First-principles data

According to SCAN, rock-salt ScN in Fm-3m has a V/N of 11 Å³/atom. As measured, it has a volume of 11.46 Å³/atom (diffraction).